DFT-PBEsol predicts that Au (Fm-3m) (at 6 GPa) has a mean coefficient of linear thermal expansion at T = 300 K of 11.42 ppm/K, a mode-averaged Grüneisen parameter at T = 300 K of 2.906, an isobaric heat capacity at 300 K of 25.33 J/(mol K) and an entropy at 298.15 K of 45.55 J/(mol K). Experiment gives Au (Fm-3m) at ambient pressure a linear thermal expansion coefficient of 14.2 10⁻⁶/K (298 K, CRC Handbook value) and a Grüneisen parameter of 3.03 (293 K, from expansion). Experiment gives Au (fcc, Fm-3m) at ambient pressure a heat capacity of 25.4 J/(mol K) and a standard entropy of 47.4 J/(mol K) (298.15 K).